Calculated properties

crystal & space group & experimental value & theory & remark & result \\
\hline
iron orthoniobate & #109 & - & HSE06 & - & maximum magnetic moment on an individual atom 4.04 μB; net magnetization 0.00 T; magnetic energy difference ΔE = E$_{other}$ − E$_{FM}$ (lowest-energy other order) -74 meV per magnetic atom \\
WSc & #13 & - & r²SCAN & the magnetic order is undecided & maximum magnetic moment on an individual atom 0.44 μB; net magnetization 0.00 T; modulus of the electron spin polarization P(E$_F$) 0.00 %; magnetic energy difference ΔE = E$_{other}$ − E$_{FM}$ (lowest-energy other order) -2 meV per magnetic atom \\
LaMn2Si2 & I4/mmm & ordered moment 2.4 μB (for Mn, 2 K, neutron diffraction), net moment 0.688 μB/atom (give or take 0.08, the ferromagnetic component of a canted order, at 3 K, by neutron diffraction, on a powder) & r²SCAN & - & maximum magnetic moment on an individual atom 3.53 μB; net magnetization 0.00 T; modulus of the electron spin polarization P(E$_F$) 0.00 %; magnetic energy difference ΔE = E$_{other}$ − E$_{FM}$ (lowest-energy other order) -127 meV per magnetic atom \\
Ca122 & #139 & ordered moment 0.8 μB (for Fe) & r²SCAN & - & maximum magnetic moment on an individual atom 2.80 μB; net magnetization 0.00 T; modulus of the electron spin polarization P(E$_F$) 0.00 %; magnetic energy difference ΔE = E$_{other}$ − E$_{FM}$ (lowest-energy other order) -141 meV per magnetic atom \\
Ag$_3$Co$_3$Sb$_4$ & #6 & - & r2SCAN+rVV10 & the magnetic order is undecided & maximum magnetic moment on an individual atom 0.82 μB; net magnetization 0.00 T; modulus of the electron spin polarization P(E$_F$) 1 % \\
TmFe4Si2 & No. 58 & - & r²SCAN & 4f moments left out; the magnetic order is undecided & maximum magnetic moment on an individual atom 2.53 μB; net magnetization 1.08 T; modulus of the electron spin polarization P(E$_F$) 33 %; magnetic energy difference ΔE = E$_{other}$ − E$_{FM}$ (lowest-energy other order) 1 meV per magnetic atom \\
CuGa2O4 & Pmma & - & r2SCAN+U & the magnetic order is undecided & maximum magnetic moment on an individual atom 0.76 μB; net magnetization 0.16 T; magnetic energy difference ΔE = E$_{other}$ − E$_{FM}$ (lowest-energy other order) 0.1 meV per magnetic atom \\
Cu2FeF6 & P-1 & - & r2SCAN+U & - & maximum magnetic moment on an individual atom 4.05 μB; net magnetization 0.09 T; modulus of the electron spin polarization P(E$_F$) 100 % \\
Sn$_3$Ag$_3$Se$_8$ & #166 & - & r2SCAN+rVV10 & the magnetic order is undecided & maximum magnetic moment on an individual atom 0.13 μB; net magnetization 0.02 T; modulus of the electron spin polarization P(E$_F$) 29 % \\
NbV2O6 & C2/m & - & r2SCAN+U & - & maximum magnetic moment on an individual atom 1.46 μB; magnetic energy difference ΔE = E$_{other}$ − E$_{FM}$ (lowest-energy other order) -5 meV per magnetic atom \\
ScMn$_3$O$_6$ & #206 & - & r²SCAN & - & maximum magnetic moment on an individual atom 3.23 μB; net magnetization 0.00 T; magnetic energy difference ΔE = E$_{other}$ − E$_{FM}$ (lowest-energy other order) -27 meV per magnetic atom \\
antiperovskite AlCe$_3$N & - & - & r²SCAN & the magnetic order is undecided & maximum magnetic moment on an individual atom 0.79 μB; net magnetization 0.00 T; modulus of the electron spin polarization P(E$_F$) 0.00 %; magnetic energy difference ΔE = E$_{other}$ − E$_{FM}$ (lowest-energy other order) 0.0 meV per magnetic atom \\
PdNi$_3$Cr$_3$ & #123 & - & r²SCAN & - & maximum magnetic moment on an individual atom 2.94 μB; net magnetization 0.13 T; modulus of the electron spin polarization P(E$_F$) 27 %; magnetic energy difference ΔE = E$_{other}$ − E$_{FM}$ (lowest-energy other order) -210 meV per magnetic atom \\
FeMn$_2$Ge$_3$ & #65 & - & r²SCAN & - & maximum magnetic moment on an individual atom 2.45 μB; net magnetization 0.81 T; modulus of the electron spin polarization P(E$_F$) 6 %; magnetic energy difference ΔE = E$_{other}$ − E$_{FM}$ (lowest-energy other order) 8 meV per magnetic atom \\
TiRuTeO7 & P21 & - & r2SCAN+rVV10 & - & maximum magnetic moment on an individual atom 0.87 μB; net magnetization 0.00 T \\
cobalt monosulfide & #186 & - & r²SCAN & - & maximum magnetic moment on an individual atom 2.18 μB; net magnetization 0.00 T; magnetic energy difference ΔE = E$_{other}$ − E$_{FM}$ (lowest-energy other order) -196 meV per magnetic atom \\
NpRb$_2$O$_4$ & #139 & - & r2SCAN+rVV10 & - & maximum magnetic moment on an individual atom 0.94 μB; net magnetization 0.00 T; magnetic energy difference ΔE = E$_{other}$ − E$_{FM}$ (lowest-energy other order) -13 meV per magnetic atom \\
Co3Zn3Ge4 & Im-3m & - & r²SCAN & the magnetic order is undecided & maximum magnetic moment on an individual atom 0.60 μB; net magnetization 0.00 T; modulus of the electron spin polarization P(E$_F$) 3 %; magnetic energy difference ΔE = E$_{other}$ − E$_{FM}$ (lowest-energy other order) -3.1 meV per magnetic atom \\
Mn$_2$CuO$_3$ & #12 & - & r2SCAN+U & - & maximum magnetic moment on an individual atom 3.77 μB; net magnetization 0.00 T; modulus of the electron spin polarization P(E$_F$) 0.00 %; magnetic energy difference ΔE = E$_{other}$ − E$_{FM}$ (lowest-energy other order) -24 meV per magnetic atom \\
BeCr$_3$N & #63 & - & r²SCAN & - & maximum magnetic moment on an individual atom 1.86 μB; net magnetization 0.00 T; modulus of the electron spin polarization P(E$_F$) 0.00 % \\
CaZn3Fe8O16 & C2 & - & r2SCAN+U & - & maximum magnetic moment on an individual atom 4.01 μB; net magnetization 1.13 T; magnetic energy difference ΔE = E$_{other}$ − E$_{FM}$ (lowest-energy other order) -79 meV per magnetic atom \\
TaGdO$_3$ & #46 & - & r²SCAN & - & maximum magnetic moment on an individual atom 6.84 μB; net magnetization 0.00 T; magnetic energy difference ΔE = E$_{other}$ − E$_{FM}$ (lowest-energy other order) -4.3 meV per magnetic atom \\
Na2VMnH6 & Fm-3m & - & r²SCAN & - & maximum magnetic moment on an individual atom 3.60 μB; net magnetization 0.00 T; magnetic energy difference ΔE = E$_{other}$ − E$_{FM}$ (lowest-energy other order) -2 meV per magnetic atom \\
Mg4V5O9 & P-31m & - & r²SCAN & - & maximum magnetic moment on an individual atom 2.14 μB; net magnetization 0.00 T; magnetic energy difference ΔE = E$_{other}$ − E$_{FM}$ (lowest-energy other order) -336 meV per magnetic atom \\
YFeCo & Imma & - & r²SCAN & - & maximum magnetic moment on an individual atom 2.71 μB; net magnetization 0.75 T; modulus of the electron spin polarization P(E$_F$) 40 %; magnetic energy difference ΔE = E$_{other}$ − E$_{FM}$ (lowest-energy other order) 113 meV per magnetic atom \\
Al$_6$Ni$_7$Na$_3$O$_{24}$ & #38 & - & HSE06 & - & maximum magnetic moment on an individual atom 2.10 μB; net magnetization 0.08 T \\
MnO(OH) & Cc & - & r2SCAN+U & - & maximum magnetic moment on an individual atom 3.33 μB; net magnetization 0.00 T; magnetic energy difference ΔE = E$_{other}$ − E$_{FM}$ (lowest-energy other order) -7 meV per magnetic atom \\
Cu$_2$MgP$_2$O$_8$ & #14 & - & r2SCAN+U & - & maximum magnetic moment on an individual atom 0.73 μB; net magnetization 0.00 T; magnetic energy difference ΔE = E$_{other}$ − E$_{FM}$ (lowest-energy other order) -3 meV per magnetic atom \\
MoSn$_7$Cd$_8$Cu$_{16}$Te$_{32}$ & #121 & - & r2SCAN+rVV10 & the magnetic order is undecided & maximum magnetic moment on an individual atom 1.52 μB; net magnetization 0.01 T \\
Al$_6$Fe$_6$Hf & #71 & - & r²SCAN & - & maximum magnetic moment on an individual atom 2.20 μB; net magnetization 0.78 T; modulus of the electron spin polarization P(E$_F$) 8 %; magnetic energy difference ΔE = E$_{other}$ − E$_{FM}$ (lowest-energy other order) 5 meV per magnetic atom \\
Ru$_2$CuOI$_6$ & #8 & - & r2SCAN+rVV10 & the magnetic order is undecided & maximum magnetic moment on an individual atom 0.55 μB; net magnetization 0.04 T; modulus of the electron spin polarization P(E$_F$) 76 %; magnetic energy difference ΔE = E$_{other}$ − E$_{FM}$ (lowest-energy other order) -1 meV per magnetic atom \\
Li$_2$GeIrO$_6$ & #13 & - & r²SCAN & - & maximum magnetic moment on an individual atom 0.87 μB; net magnetization 0.00 T; magnetic energy difference ΔE = E$_{other}$ − E$_{FM}$ (lowest-energy other order) -152 meV per magnetic atom \\